Calculated properties

1. Sc3PtAuIn3 (space group P-6): r2SCAN meta-GGA ρλ along the worst axis 25.3 ×10⁻¹⁶ Ω m²
2. Ag8In3Sn (space group R3m): SG4 atomic volume 19 Å³/atom
3. Ti3PdC (space group C2/m): r2SCAN meta-GGA plasma energy ħω_p 2.12 eV, rms electron group velocity at EF 1.82 ×10⁵ m/s, ρ·λ 21.9 ×10⁻¹⁶ Ω m², minimum unscreened plasma frequency 1.94 eV, ħω_p (max) 2.24 eV, product of resistivity and electron mean free path along the most favourable axis 19.3 ×10⁻¹⁶ Ω m²
4. Na2DyYS4 (space group P2/m): HSE06 hybrid DFT (remark: 4f levels left out) theoretical band-gap energy 3.2 eV
5. Ca3Rh2Si2 (space group Pbcm): r2SCAN meta-GGA ρλ along the worst axis 131 ×10⁻¹⁶ Ω m²
6. Nb2InC MAX phase: HSE06 hybrid DFT lowest optical-branch frequency at the BZ center (negative for an imaginary mode) 69.69 cm⁻¹
7. a-Al<sub>2</sub>O<sub>3</sub>–ZrO<sub>2</sub>–La<sub>2</sub>O<sub>3</sub>–TiO<sub>2</sub> (43.8 mol% Al<sub>2</sub>O<sub>3</sub>, 26.6 mol% ZrO<sub>2</sub>, 12.5 mol% La<sub>2</sub>O<sub>3</sub>, 17.2 mol% TiO<sub>2</sub>): r²SCAN+rVV10 (remark: a learned potential made the glass) ρ 4.38 g/cc
8. N2O4 (space group P21/c): r²SCAN+rVV10 (remark: without LO-TO splitting) maximum zone-center phonon frequency (no LO-TO splitting) 1794 cm⁻¹; vs experimental value: N2O4 (Im-3): highest zone-centre phonon 1724 cm⁻¹ (Raman)
9. Na6Au2Ga (space group R-3m): r2SCAN meta-GGA width of the photon-energy range with hyperbolic dispersion 0.00 eV, avg. Im ε_inter for λ from 800 to 2500 nm 28
10. NiPtSi2 (space group P4mm): r2SCAN meta-GGA Ni-site Vzz -0.94 ×10²¹ V/m², Ni quadrupolar asymmetry parameter ηQ 0.00, Ni quadrupolar coupling constant CQ (absolute value) 3.67 MHz, highest-frequency Ni NQR line 1.83 MHz
11. delta-TaON, n-type carriers: r²SCAN + spin-orbit coupling thermopower at 600 K for a doping level of 1e+18 cm⁻³ -515 uV/K, thermopower at 600 K for a doping level of 1e+19 cm⁻³ -318 uV/K, thermopower at 600 K for a doping level of 1e+20 cm⁻³ -139 uV/K
12. Sr3Al3Ge2SbO14 (space group P321), W_Sb: HSE06 hybrid DFT ε(+/0) − Ev 3.84 eV, Ec − ε(+/0) 1.63 eV, ε(0/-) − Ev 4.92 eV, Ec − ε(0/-) 0.54 eV
13. Ba3SnS (space group Pnma): r²SCAN+rVV10 mass density 4.52 g/cc, decomposition energy (negative if stable) 39 meV per atom, atomization energy per atom 4.06 eV/atom
14. LuSF (space group R-3m): r2SCAN meta-GGA conduction-band Fröhlich electron–phonon coupling constant 2.06, conduction-band polaron binding energy 86 meV, e⁻ polaron eff. mass 0.88 m0, dimensionless Fröhlich hole–phonon coupling constant 2.23, Eb (hole polaron) 94 meV, polaron-renormalised hole mass 1.2 m0
15. RbK2LiCl4 (space group Cmcm): HSE06 hybrid DFT theoretical smallest direct gap 6.36 eV, bandgap calculated with spin–orbit coupling (SOC) 6.34 eV
16. K2Ge(IO3)6 (space group R-3), O_i: r²SCAN with HSE06 band edges unpaired electron number in the q = +3 state 1, unpaired electron number in the q = +1 state 1, unpaired electron number in the q = 0 state 0.00, unpaired electron number in the q = -1 state 1, unpaired electron number in the q = -2 state 0.00
17. LaNiNb2O7Cl (space group P4/mmm): PBEsol+SOC magnetization M 0.1 μ_B/atom
18. Ca2Ni3O8 (space group C2/m): r²SCAN+U phonon free energy Fph(50 K) 77 meV per atom, phonon free energy Fph(100 K) 76 meV per atom, phonon free energy Fph(200 K) 71 meV per atom, phonon free energy Fph(298 K) 59 meV per atom, phonon free energy Fph(600 K) -12 meV per atom, phonon free energy Fph(1000 K) -159 meV per atom
19. AgScSeS (space group R3m): r2SCAN meta-GGA 11 component of the elastic stiffness tensor in Voigt notation 102 GPa, 12 component of the elastic stiffness tensor in Voigt notation 41.2 GPa, 13 component of the elastic stiffness tensor in Voigt notation 51.9 GPa, 33 component of the elastic stiffness tensor in Voigt notation 134 GPa, 44 component of the elastic stiffness tensor in Voigt notation 11.3 GPa, 14 component of the elastic stiffness tensor in Voigt notation -4.8 GPa
20. Na3LiNiTeO6 (space group C2): r²SCAN+U E_above_hull 22 meV per atom, mass density 4.52 g/cc, spin-orbit-corrected formation energy per atom -1.729 eV/atom
21. NiPd7Pt4 (space group P-3m1): r2SCAN meta-GGA theoretical band-gap energy 0.0 eV
22. YPSe4 (space group P-1): r²SCAN+rVV10 ∂Eg/∂p -136 meV/GPa, theoretical dE_g/d ln V 2.53 eV, theoretical logarithmic volume derivative of the minimum direct bandgap 2.58 eV, bulk modulus of elasticity 18.6 GPa
23. Zr3Pt4Sb4 (space group Cm): r2SCAN meta-GGA mass density 10.04 g/cc, decomposition energy (negative if stable) 7 meV per atom, atomization energy per atom 5.54 eV/atom
24. Al2AsP (space group I-42d), p-type carriers: r²SCAN + spin-orbit coupling peak thermoelectric power factor per relaxation time at 300 K for a thermopower magnitude of 100 μV/K or more 15 ×10¹⁰ W/(m K² s)